antifluorite dilithium selenide (space group Fm3̄m) by LDA+SOC => calculated smallest direct gap 3.183 eV
zincblende aluminium arsenide (space group F4̄3m) by LDA => volume 23 Å³ per atom [experiment: volume = 22.67 Å³/atom (diffraction)]
BiSb₃Te₆ (space group Cm), free-standing 2D crystal, 1L by PBE+D3(BJ) => cleavage energy 0.5 J/m²
Pb₂TeO₂F₄ (space group C2/m) by r2SCAN+rVV10 => net moment 0.0 μB per atom
W2S3Se (space group P3m1), N substituting for S (site 3 of 3), 1 in 12 by PBE+D3(BJ) => substitution energy 1.7 eV
CsScF3 (space group R-3m) by r2SCAN+rVV10 => calculated band gap 0.3 eV
Cu3(AsO4)2 (space group P-1) by r²SCAN => density 5.04 g/cm³, energy above competing phases -20 meV/atom, cohesive energy 4.17 eV/atom [experiment: Cu3(AsO4)2 (lammerite, P21/c): density = 5.18 g/cm³]
BAs with 10^19 beryllium dopant atoms per cubic centimetre, synthesized at 900 °C with the anion share set to 0.4 by VASP (PBEsol) => log10 of the holes per cm³ 19.00, supersaturation -0.384 eV
Tl2Se3 (space group C2/c) by r²SCAN (remark: without LO-TO splitting) => top optical phonon 252 cm⁻¹
TcO₂ (technetium(IV) oxide) (space group Pbcn) by r²SCAN => largest atomic moment 0.60 μB, magnetisation 0.00 T, lead of parallel spins over the best other order -62 meV per magnetic atom
Bi₃KO₄I₂ (space group Cm) by DD-RSH-CAM with spin-orbit coupling => calculated band gap 2.7 eV
Ba (elemental barium) (space group Im3̄m) by GGA-PBEsol => Poisson's ratio (Hill average) 0.227 [experiment: Poisson's ratio = 0.28 (A2, 298 K)]
Pb₂ZrTiO₆ (lead zirconate titanate 50/50) (space group P4/mmm) by r2SCANh => calculated band gap 2.7 eV
cubic scandium(III) nitride by GGA-PBE => Poisson's ratio (Hill average) 0.188, longitudinal speed of sound in a polycrystal 9.835 km/s, transverse speed of sound in a polycrystal 6.094 km/s, elastic Debye temperature 887.6 K [experiment: Debye temperature = 721 K]
SnSiF6 (space group P1) by r²SCAN => net moment 0.0 μB per atom
ordered Ga₀.₅Al₀.₅As (space group P3m1) by PBEsol+D3(BJ) => volume 22 Å³ per atom
rutile ZnF2 (space group P42/mnm) by LDA+U => calculated band gap 4.1 eV [experiment: band gap = 7.0 eV]
SrBrCl (space group P6̄2m) by r2SCAN, at 300 K with vibrations => volume at 300 K with vibrations by r2SCAN 28.22 Å³ per atom
AgLu₅Se₈ (space group C2/m) by r2SCAN+rVV10 => net moment 0.0 μB per atom
Au(100)/MgO/NiO/MgO heterostructure at −1% strain by our DFT code (PBE) => work function 3.46 eV, ordering energy 207 meV, work of separation 0.496 J/m²
β-gallium monoselenide, free-standing 2D crystal, 3 ML by PBE+D3(BJ) => cleavage energy 0.3 J/m²
CrF₃ (chromic fluoride) (space group R3̄c) by r2SCAN+U fit to orders, Monte Carlo => Néel temperature by the fit to orders 23 K [experiment: Néel temperature = 69.8 K (VF3 type, canted antiferromagnet)]
GaZnMg (space group P6̄m2) by r²SCAN => density 5.04 g/cm³, energy above competing phases 34 meV/atom, cohesive energy 2.13 eV/atom, states at Fermi level 0.29 per eV per atom
HgRb₂O₂ (space group I4/mmm) by r²SCAN => density 5.50 g/cm³, energy above competing phases -248 meV/atom, cohesive energy 2.68 eV/atom
Bi₃Tl₂KS₆ (space group C2/m) by PBE0 (remark: doubtful: it includes the strain energy of another functional's geometry) => energy of mixing from TlBiS2 and KBiS2 in the R-3m structure -2.632 meV/atom
W₃Cr (space group Fm3̄m) by GGA-PBEsol => energy of formation 0.1 eV per atom
cubic perovskite CsCdBr3 (space group Pm-3m) by GGA-PBEsol => lowest optical phonon at the zone centre (negative if imaginary) 31.16 cm⁻¹
Cu₃O₄ (space group I4₁/amd) by GGA-PBEsol => density 5.916 g/cm³, mean distance to the nearest neighbour 1.876 Å, lattice constant a 5.555 Å, mean distance from the Cu site to its 4 nearest neighbours 1.884 Å
Cu₂Rb₃Ge₂Cl₁₃ (space group Cm) by r2SCAN+rVV10 => density 3.32 g/cm³, energy above competing phases 40 meV/atom, cohesive energy 3.18 eV/atom
Zn₂HgS₃ (space group P3m1) by GGA-PBEsol (remark: doubtful) => static permittivity 13
NbSiAs (space group P4/nmm), +2% (001) biaxial strain, out-of-plane dimension fixed by GGA-PBE => calculated band gap 0.0 eV [experiment: unstrained NbSiAs (PbFCl type, P4/nmm): band gap = 0 eV (a metal, no gap)]
CsCl-type AgLi (space group Pm3̄m) by GGA-PBEsol => volume 15 Å³ per atom [experiment: volume = 15.90 Å³/atom (diffraction)]